According to r2SCAN, SrCuPtGe2 (I-4m2) has an a-axis length of 4.318 Å and a cell length c of 10.34 Å.

According to B3LYP, C14 ZrAl2 has an a-axis length of 5.306 Å and a cell length c of 8.800 Å. When ZrAl2 (P63/mmc) is measured, a = 5.282, c = 8.748 Å (Zn2Mg type).

At the PBEsol level, CuNiO2 (C2/m) (spins parallel) shows an a-axis length of 5.279 Å, a b lattice parameter of 2.812 Å, a cell length c of 5.471 Å, a D_calc of 6.895 g/cm³ and an average nearest-neighbor distance of 1.974 Å.

According to r2SCAN, Ir4Fe (R-3m) has an a-axis length of 2.713 Å.

At the r2SCAN level, the point defect Se_{Te} (next to 3 Sc) in BaScCuTe3 (P21/m) (1 of 18 replaced) shows an a-axis length of 9.068 Å, a b lattice parameter of 4.312 Å, a cell length c of 9.757 Å, a mean dopant-site bond length (CN = 3) of 2.779 Å and a relative change in mean atomic volume of -1.212 %.

According to r2SCAN0, Cs2CuCl4 (Pnma) has an a-axis length of 9.812 Å, a b lattice parameter of 7.605 Å and a cell length c of 12.430 Å. Measurements on it find a = 9.753, b = 7.609, c = 12.394 Å (powder XRD, on the paper's own axes).

At the r2SCAN level, WTiO4 (I41md) ((001) plane strained biaxially by +2.4%) shows an a-axis length of 6.886 Å, a cell length c of 5.661 Å, a D_calc of 7.318 g/cm³, an average nearest-neighbor distance of 1.983 Å, a smallest first-neighbour distance of titanium of 1.980 Å and a maximum first-shell Ti–neighbour separation r_max of 2.101 Å.

At the r2SCAN level, the point defect Ta_{V} in MgVO3 (Cmcm) (1 of 6 replaced) shows an a-axis length of 5.303 Å, a b lattice parameter of 10.14 Å, a cell length c of 5.248 Å, a ⟨dNN⟩ at the dopant site of 1.784 Å and a relative change in mean atomic volume of 1.756 %.

According to PBEsol, ordered Sn0.25Ge0.75S0.5Se0.5 (R3m) ((0001) plane strained biaxially by -1%) has an a-axis length of 3.865 Å, a cell length c of 39.89 Å, a D_calc of 5.393 g/cm³, an average nearest-neighbor distance of 2.648 Å, a smallest first-neighbour distance of selenium of 2.653 Å and a maximum first-shell Se–neighbour separation r_max of 2.922 Å.

According to r2SCAN+rVV10, 2H-WTe2 (under 2 GPa) has an a-axis length of 3.514 Å, a cell length c of 13.83 Å, a D_calc of 9.854 g/cm³, an average nearest-neighbor distance of 2.716 Å, a smallest first-neighbour distance of tungsten of 2.716 Å and a maximum first-shell W–neighbour separation r_max of 2.716 Å. Measurements on WTe2 (orthorhombic, Pmn21) at ambient pressure find a density of 9.43 g/cm³ (298 K).

According to r2SCAN, NaLiMnS2 (Cm) has an a-axis length of 6.946 Å, a b lattice parameter of 4.027 Å, a cell length c of 6.763 Å, a D_calc of 2.615 g/cm³, an average nearest-neighbor distance of 2.481 Å and a β (conventional cell) of 90.13 degrees.

At the r2SCAN level, rhombohedral CsGeBr3 (R3m) shows an a-axis length of 7.944 Å and a cell length c of 10.102 Å. When CsGeBr3 (R3m) is measured, a = 7.905, c = 9.976 Å (powder X-ray diffraction).

At the r2SCAN level, Ga5B3As8 (R3m) shows an a-axis length of 3.781 Å, a cell length c of 74.88 Å, a D_calc of 5.269 g/cm³ and an average nearest-neighbor distance of 2.240 Å.

According to PBE, delafossite LaCuO2 has an a-axis length of 3.866 Å and a cell length c of 17.031 Å. In the lab, it shows a = 3.833, c = 17.092 Å (delafossite).

At the r2SCAN level, Ti substituting for Hf (12-fold site) in Hf3Ni7 (P-1) (8.33% Ti) shows an a-axis length of 6.431 Å, a b lattice parameter of 6.497 Å, a cell length c of 7.575 Å, a mean dopant-site bond length (CN = 12) of 2.650 Å and a relative change in mean atomic volume of -0.844 %.

According to PBEsol, VH4O2Cl2 (C2/m) (remark: not the ground state; doubtful) has an a-axis length of 7.228 Å.

According to PBEsol, Sr2AgZn (Pm) has an a-axis length of 4.483 Å, a b lattice parameter of 4.566 Å, a cell length c of 6.313 Å, a D_calc of 4.789 g/cm³, an average nearest-neighbor distance of 2.994 Å and a mean bond length at the Sr site for 7-fold coordination of 3.347 Å.

According to r2SCAN+D3(BJ), the point defect Br_{S} (site 3 of 3) in ordered W0.5Mo0.5S1.5Se0.5 (Pmc21) (1 of 12 replaced) has an a-axis length of 3.216 Å, a b lattice parameter of 5.550 Å, a cell length c of 12.71 Å, a mean dopant-site bond length (CN = 3) of 2.649 Å and a relative change in mean atomic volume of 1.633 %.